{"compound": "La6GaSn2", "space_group": "No. 189", "method": "r²SCAN", "volume [Å³/atom]": 34}
{"compound": "fergusonite lanthanum orthoniobate", "system": "uniaxial strain ε = -0.8% along [001]", "experiment": "unstrained LaNbO4 (C2/c): volume 13.85 Å³/atom (diffraction)", "method": "r²SCAN", "volume [Å³/atom]": 14}
{"compound": "Al5As3S3", "space_group": "No. 25", "method": "r²SCAN", "volume [Å³/atom]": 23}
{"compound": "Ba2Cu3O4I2", "space_group": "I4/mmm", "method": "r²SCAN", "volume [Å³/atom]": 23}
{"compound": "BaSrHf2O6", "space_group": "No. 146", "method": "optB88-vdW", "volume [Å³/atom]": 16}
{"compound": "Co5Ni", "space_group": "No. 164", "method": "r²SCAN", "volume [Å³/atom]": 11}
{"compound": "NaHf(CN2)N", "space_group": "No. 67", "method": "r²SCAN", "volume [Å³/atom]": 17}
{"compound": "NaLiCdO2", "space_group": "No. 156", "system": "-3% (11-20) biaxial strain", "method": "r2SCAN+D4", "volume [Å³/atom]": 12}